Computed values

ZnHf4PN2 in P-6m2 by r²SCAN => incompressibility 171 GPa
Li2PbMgSn2O8 in P43212 by r²SCAN => incompressibility 100 GPa
Mg3ZnGa12 in P4/mmm by r²SCAN => incompressibility 60 GPa
NiNaH3 in Pm-3m by r²SCAN => incompressibility 78 GPa; vs experiment: bulk modulus 69.9 GPa (powder, 295 K, in situ synchrotron XRD on decompression)
IrRhCaO6 in P-31c by r²SCAN => incompressibility 110 GPa
AuNbSe2 in P6_3/mmc by PET-OMAD-S (machine-learned potential) => incompressibility 92 GPa
PtRuMoTi in Pmmm by PET-MAD-S 1.6 (machine-learned potential) => incompressibility 232 GPa
ordered Ga0.7Al0.3 in C2/m by r²SCAN => incompressibility 66 GPa
Al12AuLa4 in Im-3m by r²SCAN => incompressibility 74 GPa
CsHS2O7 in P-1 by r²SCAN => incompressibility 12 GPa
TiV8Mo3 in P3m1 by r²SCAN => incompressibility 209 GPa
BaI2·2H2O in C2/c by r²SCAN => incompressibility 24 GPa
MoWCoNi in P4/mmm, 2 + 2 superlattice by SevenNet-l3i5 (machine-learned potential) => incompressibility 265 GPa
LaAgZn11 in C2/m by r²SCAN => incompressibility 89 GPa
Hf4Y2NaC2N5 in R-3m by GGA-PBEsol => incompressibility 164 GPa
Zn2BeO3 in Cc by r2SCAN+rVV10 => incompressibility 172 GPa